Al5P4Sb (R3m) by HISS → theoretical bandgap 0.75 eV
La3CSe2 (No. 70) by HSE06 hybrid DFT → theoretical bandgap 0.00 eV
BaPtO2 (No. 63) by HSE06 hybrid DFT → theoretical bandgap 1.89 eV
SrCaP2 (No. 189) by HSE06 hybrid DFT → theoretical bandgap 1.14 eV
InGaAl2N3As (No. 8) by HSE06 hybrid DFT → theoretical bandgap 1.26 eV
Y3Cu4W8O28(AsO4) (No. 5) by HSEsol → theoretical bandgap 2.28 eV
YMn2PaO8 (C2) by HSE06 hybrid DFT → theoretical bandgap 2.87 eV
MgSiN (No. 164) by HSE06 hybrid DFT → theoretical bandgap 0.00 eV
Ba2Ag2SeTeF2 (P4mm), +3% biaxial strain in the (100) plane by DD-RSH-CAM → theoretical bandgap 2.54 eV
tau-manganese aluminum (No. 123) by rev-vdW-DF2 → theoretical bandgap 0.00 eV
Tl2SnF2Cl4 (No. 12) by HSE06 hybrid DFT → theoretical bandgap 3.94 eV
LuVPO (Pmma), -1% biaxial strain in the (100) plane by PBEsol+DMFT → theoretical bandgap 0.57 eV
FeIr3Ga2 (No. 123) by optB88-vdW → theoretical bandgap 0.00 eV
YbMnO3 (Pnma) by r2SCAN meta-GGA → theoretical bandgap 0.00 eV [measured: YbMnO3 (P63cm): optical gap 1.35 eV (powder, absorption edge)]
Mn3Sn2V(PO4)6 (R3) by HSE06 hybrid DFT → theoretical bandgap 2.28 eV
SrB2C2(100) surface (No. 140), slab thickness = 10.8 Å by HSE06 hybrid DFT → theoretical bandgap 1.80 eV